Computed values

Crystal & Space group & Case & Theory & Calculated VBM–CBM gap [eV] & lab value \\
\hline
Co3Ni & Pmmn & (100) surface, 7.9 Å film & HSE & 0.00 & - \\
Ca$_2$Mg$_3$Ag$_9$ & C222, no. 21 & - & r²SCAN & 0.00 & - \\
CsNaAgF$_6$ & C2, no. 5 & - & HSE & 2.23 & - \\
Be$_2$Sn$_2$P$_3$Sb & C2, no. 5 & - & GW (G0W0@HSE06) & 1.18 & - \\
Ba$_3$CaLa$_2$N$_4$ & Pm, no. 6 & P = 1.5 GPa & r²SCAN & 0.00 & - \\
Mg$_2$Cd$_2$Te$_3$Se & Cm, no. 8 & - & HSE & 2.10 & - \\
Se$_2$S & P2$_1$, no. 4 & ε$_{biax}$ = -1.2% in the (001) plane & HSE06+D3 & 2.58 & - \\
ScTi$_4$N$_5$ & Immm, no. 71 & - & r²SCAN & 0.00 & - \\
MgAtBr & C2/m, no. 12 & - & HSE & 3.49 & - \\
Hf$_4$Ge$_4$Se$_3$S & I4mm, no. 107 & - & GGA-PBEsol & 0.00 & - \\
zinc-blende BeO & - & ε$_{biax}$ = -3% in the (001) plane & HSE & 8.50 & unstrained BeO (wurtzite, P63mc): band gap = 10.6 eV \\
VGaAl$_2$ & I4/mmm, no. 139 & - & HSE & 0.00 & - \\
C$_4$H$_7$BrINS$_2$ & Cc, no. 9 & - & ωB97X & 8.30 & - \\
AuInTe$_2$ & Pbcn, no. 60 & - & HSE & 1.70 & - \\
PdInSb & P3m1, no. 156 & - & GGA-PBEsol & 0.00 & - \\
C$_{10}$H$_6$Br$_2$AgI$_4$N$_2$ & P-1, no. 2 & P = 3 GPa & LDA & 0.00 & - \\
Hf$_8$Ni$_4$As$_3$P & Cm, no. 8 & - & rev-vdW-DF2 & 0.00 & - \\
FrRb$_2$PtO$_2$ & Pnnm, no. 58 & - & HSE & 1.64 & - \\
ScTeI & Pmmn, no. 59 & - & HSE & 1.40 & - \\
Mg$_2$MoO$_4$ & Fd-3m, no. 227 & - & HSE & 2.57 & - \\
InGaO$_3$ II & - & - & B3LYP & 3.38 & InGaO3 (β-Ga2O3 type, C2/m): band gap = 3.3 eV (approximate) \\
MgHg3Se2Te2 & P3m1 & - & B3LYP & 0.32 & - \\
ZnGePSb & Cc & - & HSE & 1.21 & - \\
CrMo$_2$Mn$_6$Si$_3$ & C2/m, no. 12 & - & HISS & 0.00 & - \\